First-principles data

formula; space group; system; expt.; theory; remark; result
Th2GaAs; I41/amd; -; -; r²SCAN+rVV10; -; "density 9.15 g/cm3; energy above the convex hull of competing phases 85 meV atom⁻¹; cohesive energy of the solid 5.72 eV per atom; electronic density of states at the Fermi level N(EF) 0.41 per eV per atom"
Hf3Te5; P-3, trigonal; -; -; r²SCAN+rVV10; -; "density 8.45 g/cm3; energy above the convex hull of competing phases 6 meV atom⁻¹; cohesive energy of the solid 5.01 eV per atom; electronic density of states at the Fermi level N(EF) 0.32 per eV per atom"
PtCuZn6; R-3m; -; -; DFT-r2SCAN; elastically unstable; density 9.93 g/cm3
V5Ta9Ti4Ge6C12; Cm, monoclinic; -; -; DFT-r2SCAN; -; "density 9.95 g/cm3; energy above the convex hull of competing phases 7 meV atom⁻¹; cohesive energy of the solid 7.03 eV per atom; electronic density of states at the Fermi level N(EF) 0.38 per eV per atom"
hübnerite (WMnO4); -; -; density = 7.265 g/cm³ (huebnerite, single crystal, calculated from unit cell); r²SCAN+U+rVV10; -; "density 7.31 g/cm3; energy above the convex hull of competing phases -106 meV atom⁻¹"
AlInSr2O5; Pnma, orthorhombic; -; -; DFT-r2SCAN; -; "density 5.17 g/cm3; energy above the convex hull of competing phases 10 meV atom⁻¹; cohesive energy of the solid 5.47 eV per atom"
amorphous Al78P22 oxide; -; -; -; r²SCAN+rVV10; a learned potential made the glass; "density 2.892 g/cm3; Young's modulus (Y) 113.469 GPa; average coordination number of the cations 4.367; bond length averaged over all bonds 1.744 Å; ΔEf -3.012 eV per atom"
Ba2Sc2B4O11; C2/c, monoclinic; -; -; DFT-r2SCAN; -; "density 4.20 g/cm3; energy above the convex hull of competing phases 30 meV atom⁻¹; cohesive energy of the solid 6.72 eV per atom"
ScAuS2; R-3m, rhombohedral; -; -; r²SCAN+rVV10; -; "density 5.68 g/cm3; energy above the convex hull of competing phases 37 meV atom⁻¹; cohesive energy of the solid 4.91 eV per atom"
Ca5Si7; P-62m, hexagonal; -; -; vdW-DF-cx; -; "density 2.50 g/cm3; energy above the convex hull of competing phases 26 meV atom⁻¹; electronic density of states at the Fermi level N(EF) 0.29 per eV per atom"
amorphous Ag11As31S58; -; -; -; r²SCAN+rVV10; a learned potential made the glass; density 3.72 g/cm3
Al2HgGeAs4; I-42m, tetragonal; -; -; r²SCAN+rVV10; -; "density 5.49 g/cm3; energy above the convex hull of competing phases 37 meV atom⁻¹; cohesive energy of the solid 3.36 eV per atom"
HfZnCu2Te4; I-4, tetragonal; -; -; DFT-r2SCAN; -; "density 6.41 g/cm3; energy above the convex hull of competing phases 154 meV atom⁻¹; cohesive energy of the solid 3.50 eV per atom"
ordered inverse spinel TiZn2O4; -; -; "a = 5.993, c = 8.427 Å (diffraction); TiZn2O4 (spinel, Fd-3m): density = 5.12 g/cm³"; DFT-HSE06; -; "density 5.293 g/cm3; mean nearest-neighbour (NN) spacing 1.951 Å; a-axis lattice constant 6.014 Å; lattice parameter c 8.418 Å; mean first-shell distance at the Zn site 2.065 Å"
amorphous Al75Hf25 oxynitride with 12% N; -; -; -; r²SCAN+rVV10; a learned potential made the glass; density 5.19 g/cm3
amorphous Si0.61Al0.15Mg0.13Ca0.11OxNy (N/(N+O) = 0.45); -; -; -; r²SCAN+rVV10; a learned potential made the glass; density 2.87 g/cm3
amorphous Al2O3-SrO (43.8 mol% SrO, balance Al2O3); -; -; -; r²SCAN+rVV10; a learned potential made the glass; "density 3.495 g/cm3; Young's modulus (Y) 96.4 GPa; average coordination number of the cations 5.02; bond length averaged over all bonds 2.101 Å; ΔEf -3.25 eV per atom"
MoZnO2; R-3m, rhombohedral; -; -; r²SCAN+U; -; density 5.97 g/cm3
amorphous ZrO2-PbO-Bi2O3-TeO2 (31.7 mol% ZrO2, 25.1 mol% PbO and 9.3 mol% Bi2O3, balance TeO2); -; -; -; r²SCAN+rVV10; a learned potential made the glass; "density 6.510 g/cm3; Young's modulus (Y) 49.018 GPa; average coordination number of the cations 5.093; bond length averaged over all bonds 2.205 Å; ΔEf -1.987 eV per atom"
amorphous B19Fe72Ta9; -; -; -; DFT-r2SCAN; a learned potential made the glass; density 8.72 g/cm3
CoTi3; Cmcm, orthorhombic; -; -; DFT-r2SCAN; -; density 5.48 g/cm3
WV2C3; P63/mmc, hexagonal; -; -; DFT-r2SCAN; -; "density 9.35 g/cm3; energy above the convex hull of competing phases 40 meV atom⁻¹; cohesive energy of the solid 7.12 eV per atom; electronic density of states at the Fermi level N(EF) 0.24 per eV per atom"
CdMgTe2; P-4m2, tetragonal; -; -; DFT-r2SCAN; -; "density 4.72 g/cm3; energy above the convex hull of competing phases 3 meV atom⁻¹; cohesive energy of the solid 2.64 eV per atom"
Pd2Te2I3Br; Pm, monoclinic; -; -; r²SCAN+D3(BJ); -; "density 6.466 g/cm3; mean nearest-neighbour (NN) spacing 2.758 Å; a-axis lattice constant 6.931 Å; lattice constant b 3.989 Å; lattice parameter c 9.272 Å; lattice angle β of the conventional cell 111.5 °"
calcium ferrite-type Sc2SrO4; -; -; density = 4.59 g/cm³; SCAN; -; density 4.63 g/cm3
W5N6; P63/mcm, hexagonal; -; -; DFT-r2SCAN; -; "density 14.41 g/cm3; energy above the convex hull of competing phases 11 meV atom⁻¹; cohesive energy of the solid 6.74 eV per atom; electronic density of states at the Fermi level N(EF) 0.07 per eV per atom"
Fe2ZnS4; I-42m, tetragonal; -; -; DFT-r2SCAN; -; "density 3.55 g/cm3; cohesive energy of the solid 3.85 eV per atom"
InPdYb; P-62m, hexagonal; -; -; DFT-r2SCAN; -; "density 9.98 g/cm3; energy above the convex hull of competing phases -42 meV atom⁻¹; cohesive energy of the solid 3.68 eV per atom; electronic density of states at the Fermi level N(EF) 0.97 per eV per atom"
PtPdTi6; Pm-3, cubic; (110)-plane biaxial strain: +2.25%; -; DFT-r2SCAN; -; "density 7.528 g/cm3; mean nearest-neighbour (NN) spacing 2.567 Å; minimum first-shell distance around Pt 2.726 Å; maximum first-shell bond length around platinum 2.886 Å; εzz (z normal to the (110) plane) -2.515 %"
Nb6Ti2Zr; C2/m, monoclinic; -; -; DFT-r2SCAN; -; density 7.49 g/cm3
amorphous Ge10S10Sb28Se52; -; -; -; r²SCAN+rVV10; a learned potential made the glass; density 4.69 g/cm3
Pd2B; Pnnm; -; density = 9.93 g/cm³ (anti-CaCl2 type, calculated from lattice constants, X-ray); DFT-r2SCAN; -; "density 9.75 g/cm3; cohesive energy of the solid 5.07 eV per atom; electronic density of states at the Fermi level N(EF) 0.265 per eV per atom"